* ScZrCoZn (P4mm): HISS net magnetic moment 0.23 μB/atom
* Mg13Cd3Zn2Ni3O21 (No. 8): r2SCAN+U (remark: the magnetic order is undecided) net magnetic moment 0.14 μB/atom
* ordered Sn0.75Ge0.25 (No. 5): r²SCAN net magnetic moment 0.00 μB/atom
* Ba2PtAl (No. 160): GGA-PBEsol net magnetic moment 0.00 μB/atom
* spinel iron chromium sulfide: BLYP net magnetic moment 0.29 μB/atom; vs experimental value: saturation moment per atom 0.2686 μB (normal spinel, single crystal, 4.2 K, SQUID magnetometry)
* CrTaF6 (No. 225): r2SCAN+U net magnetic moment 0.00 μB/atom
* Na2FeN2 (No. 72): r²SCAN net magnetic moment 0.00 μB/atom
* Zr2CrWTa4C8 (No. 2), (001) biaxial strain, ε = -3%: HSE net magnetic moment 0.14 μB/atom
* GdRhGa (No. 189), with the lattice vectors of LaRhGa: LDA+U+SOC net magnetic moment 2.40 μB/atom
* Mo4B (No. 127): r²SCAN net magnetic moment 0.00 μB/atom
* Fe5Ni4 (No. 139): r²SCAN net magnetic moment 1.87 μB/atom
* CoRh9Pt2 (No. 123): r²SCAN net magnetic moment 0.34 μB/atom
* Sc2FeCoGa4 (No. 6): r²SCAN net magnetic moment 0.00 μB/atom
* RbCoBiCl6 (No. 149), antiferromagnetic order between adjacent (10-11) planes: GGA-PBEsol net magnetic moment 0.00 μB/atom
* KIn5S8 (No. 12): r²SCAN net magnetic moment 0.00 μB/atom
* LiAsSeS (No. 9): r2SCAN+rVV10 net magnetic moment 0.00 μB/atom
* AmZn3P3 (No. 63): r²SCAN net magnetic moment 0.00 μB/atom
* Fe4CoAl2 (No. 166): r²SCAN net magnetic moment 1.58 μB/atom
* CsNpAgS3 (Cmcm), +1.2% biaxial strain in the (001) plane: LDA+SOC net magnetic moment 0.42 μB/atom
* Nd2SeS2 (No. 62): HSE06+D3 (remark: 4f moments left out) net magnetic moment 0.00 μB/atom
* GdScO2 (No. 166), at a pressure of 12 GPa: r²SCAN net magnetic moment 1.75 μB/atom
* ordered Cs1.5K0.5CoCl4 (No. 164): r2SCAN+U+rVV10 net magnetic moment 0.00 μB/atom
* sulvanite-type copper tantalum sulfide: HSE net magnetic moment 0.00 μB/atom
* Fe2PtNi3 (No. 123): GGA-PBEsol net magnetic moment 1.22 μB/atom